Values from experiment

SrO2 (tetragonal, I4/mmm, 6 atoms per cell) was studied experimentally, and its unit cell volume equals 84.23 Å³. Mn4Si7 (P-4c2, Z = 4, diffraction) was studied experimentally, and its unit cell volume equals 534.8 Å³. C4H10BON2Cl (P-1, 38 atoms per cell, 173 K, diffraction) was studied experimentally, and its unit cell volume equals 381.3 Å³. LiCa9CoP7O28 (R3c, hexagonal axes, 276 atoms per cell, diffraction) was studied experimentally, and its unit cell volume equals 3427 Å³. As measured, MgH8C3N2O6 (P212121, Z = 4, 110 K, diffraction) is found to have a unit cell volume of 802 Å³. As measured, Cs2SnCl6 (Fm-3m, Z = 4, synchrotron powder X-ray diffraction) is found to have a unit cell volume of 1122 Å³. As measured, ErH14C4ClO9 (C2/c, 116 atoms per cell, 293 K, diffraction) is found to have a unit cell volume of 1122 Å³. GeV4S8 (F-43m, Z = 4, 300 K, x-ray powder diffraction) was studied experimentally, and its unit cell volume equals 903.4 Å³.